DFT results

When PbHgTe2 (C2/m) is calculated with HSE06 hybrid DFT, the density of electronic states g(E) within roughly 0.2 eV on either side of the Fermi level is 0.195 states/eV per atom.
We ran DFT (PBEsol) on WPd4Ag (Pmmm) (remark: doubtful: the cell isn't fully relaxed) and found that its density of electronic states g(E) within roughly 0.2 eV on either side of the Fermi level is 0.722 states/eV per atom.
When TiIr2Ga (No. 225) (on the lattice of MnIr2Ga) is calculated with HSE06 hybrid DFT, the density of electronic states g(E) within roughly 0.2 eV on either side of the Fermi level is 0.846 states/eV per atom and the Fermi-surface average of vF is 2.545 10⁵ m/s.
When Ni3FeAl4 (P4/mmm) is calculated with PBEsol+SOC, the density of electronic states g(E) within roughly 0.2 eV on either side of the Fermi level is 0.601 states/eV per atom.
When Mn2CoSi (No. 216) is calculated with vdW-DF2 (remark: doubtful), the density of electronic states g(E) within roughly 0.2 eV on either side of the Fermi level is 0.728 states/eV per atom, the Fermi-surface average of vF is 1.532 10⁵ m/s, the spin polarisation of the electronic states near the Fermi level is 97.33 % and the largest local magnetic moment (spin contribution) is 3.002 μB.
When WFe3Si2 (No. 123) (at 6 GPa) is calculated with vdW-DF2, the density of electronic states g(E) within roughly 0.2 eV on either side of the Fermi level is 0.464 states/eV per atom.
We ran r2SCAN meta-GGA on Cd5S2Te3 (No. 166) and found that its density of electronic states g(E) within roughly 0.2 eV on either side of the Fermi level is 0.209 states/eV per atom.
When Co (Fm-3m) is calculated with WC, the density of electronic states g(E) within roughly 0.2 eV on either side of the Fermi level is 1.139 states/eV per atom, the Fermi-surface average of vF is 3.755 10⁵ m/s, the spin polarisation of the electronic states near the Fermi level is -73.36 % and the largest local magnetic moment (spin contribution) is 1.667 μB. Experiment gives Co (cubic close-packed (fcc), nanocrystalline, Fm-3m) an ordered moment of 1.8 μB (film, 21.6 nm, for Co, 300 K, SQUID magnetometry).
When Mn2CoPt2Pd3 (No. 38) is calculated with DFT (PBEsol), the density of electronic states g(E) within roughly 0.2 eV on either side of the Fermi level is 1.084 states/eV per atom, the spin polarisation of the electronic states near the Fermi level is -8.22 % and the largest local magnetic moment (spin contribution) is 3.624 μB.
When the (11-20) surface of CaYPt4In2 (P-6m2) (9.1 Å film) is calculated with HSE12, the density of electronic states g(E) within roughly 0.2 eV on either side of the Fermi level is 0.328 states/eV per atom.
We ran HSE06 hybrid DFT on SrErIr4 (No. 216) (remark: doubtful: the cells may be in different spin or electronic states, so their differences needn't come from the stated change) and found that its density of electronic states g(E) within roughly 0.2 eV on either side of the Fermi level is 0.596 states/eV per atom.
When NbNiAl2(110) surface (No. 123) (10.1 Å film) is calculated with DFT (PBEsol), the density of electronic states g(E) within roughly 0.2 eV on either side of the Fermi level is 0.472 states/eV per atom.
We ran DFT-LDA on BaMg2Si2 (No. 139) and found that its density of electronic states g(E) within roughly 0.2 eV on either side of the Fermi level is 0.298 states/eV per atom.
When UCdNAs (No. 166) is calculated with r2SCAN meta-GGA, the density of electronic states g(E) within roughly 0.2 eV on either side of the Fermi level is 0.660 states/eV per atom, the spin polarisation of the electronic states near the Fermi level is 51.87 % and the largest local magnetic moment (spin contribution) is 1.497 μB.
When Fe5Si (No. 164) is calculated with DFT (PBEsol), the density of electronic states g(E) within roughly 0.2 eV on either side of the Fermi level is 0.789 states/eV per atom, the spin polarisation of the electronic states near the Fermi level is -16.50 % and the largest local magnetic moment (spin contribution) is 2.323 μB.
We ran HSE06 hybrid DFT on SrRuO3 (I4/mcm) and found that its density of electronic states g(E) within roughly 0.2 eV on either side of the Fermi level is 0.176 states/eV per atom, its spin polarisation of the electronic states near the Fermi level is -99.98 % and its largest local magnetic moment (spin contribution) is 1.257 μB. Experimentally, SrRuO3 (Pnma) has an ordered moment of 1.4 μB (for Ru, neutron powder diffraction).
We ran LAK on δ-WC (-1.5% uniaxial strain along [11-20]) and found that its density of electronic states g(E) within roughly 0.2 eV on either side of the Fermi level is 0.113 states/eV per atom.
We ran SCAN on Rh2ZnIn (No. 123) (-1% biaxial strain in the (110) plane) and found that its density of electronic states g(E) within roughly 0.2 eV on either side of the Fermi level is 0.301 states/eV per atom and its Fermi-surface average of vF is 6.658 10⁵ m/s.
We ran DFT (PBEsol) on MoNi2Si3 (R3m) and found that its density of electronic states g(E) within roughly 0.2 eV on either side of the Fermi level is 0.461 states/eV per atom.
We ran DFT (PBEsol) on LaPdCuGa(11-20) surface (No. 160) (8.7 Å film) and found that its density of electronic states g(E) within roughly 0.2 eV on either side of the Fermi level is 0.728 states/eV per atom.
When Ti3Ag4 (No. 139) is calculated with r2SCAN+rVV10, the density of electronic states g(E) within roughly 0.2 eV on either side of the Fermi level is 0.449 states/eV per atom, the spin polarisation of the electronic states near the Fermi level is -1.04 % and the largest local magnetic moment (spin contribution) is 0.740 μB.
When FeNi4 (I4/m) is calculated with r2SCAN meta-GGA, the density of electronic states g(E) within roughly 0.2 eV on either side of the Fermi level is 1.016 states/eV per atom, the spin polarisation of the electronic states near the Fermi level is -71.97 %, the Voigt–Reuss–Hill shear modulus is 95.04 GPa, the Young's modulus (Voigt–Reuss–Hill average) is 247.8 GPa, the largest local magnetic moment (spin contribution) is 3.117 μB and the Hill-averaged Poisson ratio is 0.304.
We ran DFT (PBEsol) on WRu2Cu (No. 123) (on the lattice of WPt2Cu) and found that its density of electronic states g(E) within roughly 0.2 eV on either side of the Fermi level is 1.270 states/eV per atom, its intraband plasma frequency ωp (isotropic average) is 6.270 eV, its Drude ħω_p (ab-plane component) is 6.827 eV, its c-axis Drude plasma frequency is 4.971 eV, its directionally averaged resistivity–mean free path product is 5.722 10⁻¹⁶ Ω m² and its basal-plane resistivity scaling figure of merit (ρ0λ) is 4.996 10⁻¹⁶ Ω m².
We ran DFT (PBEsol) on the (110) surface of L10 CoNi (P4/mmm) (8.6 Å film) and found that its density of electronic states g(E) within roughly 0.2 eV on either side of the Fermi level is 1.329 states/eV per atom, its spin polarisation of the electronic states near the Fermi level is -75.74 % and its largest local magnetic moment (spin contribution) is 1.868 μB.
When Mg4LaZn3 (P4/mmm) is calculated with r2SCAN meta-GGA, the density of electronic states g(E) within roughly 0.2 eV on either side of the Fermi level is 0.647 states/eV per atom.
When V2Pd3(100) surface (No. 63) (13.5 Å film) is calculated with r2SCAN meta-GGA, the density of electronic states g(E) within roughly 0.2 eV on either side of the Fermi level is 0.853 states/eV per atom, the spin polarisation of the electronic states near the Fermi level is 31.08 % and the largest local magnetic moment (spin contribution) is 1.765 μB.
When Ba2PdNiSb2 (No. 187) is calculated with WC, the density of electronic states g(E) within roughly 0.2 eV on either side of the Fermi level is 0.910 states/eV per atom and the largest local magnetic moment (spin contribution) is 0.000 μB.
When Mg4IrRh3(10-10) surface (No. 166) (5.0 Å film) is calculated with r2SCAN meta-GGA, the density of electronic states g(E) within roughly 0.2 eV on either side of the Fermi level is 0.851 states/eV per atom.
We ran HSE06 hybrid DFT on Nb3W3Mo2 (No. 35) (+3% uniaxial strain along [100]) and found that its density of electronic states g(E) within roughly 0.2 eV on either side of the Fermi level is 0.498 states/eV per atom.
We ran r2SCAN+SOC on HfRuFeAl (F-43m) and found that its density of electronic states g(E) within roughly 0.2 eV on either side of the Fermi level is 0.939 states/eV per atom, its largest local magnetic moment (spin contribution) is 1.178 μB and its largest absolute orbital contribution to an atom's magnetic moment is 0.068 μB.
We ran PBEsol+SOC on CoPtNi2Al4(110) surface (No. 99) (4.1 Å film) (remark: doubtful) and found that its density of electronic states g(E) within roughly 0.2 eV on either side of the Fermi level is 0.824 states/eV per atom.
When ZrCo5 (No. 65) is calculated with LDA (VWN), the density of electronic states g(E) within roughly 0.2 eV on either side of the Fermi level is 0.960 states/eV per atom, the spin polarisation of the electronic states near the Fermi level is -43.91 % and the largest local magnetic moment (spin contribution) is 1.304 μB.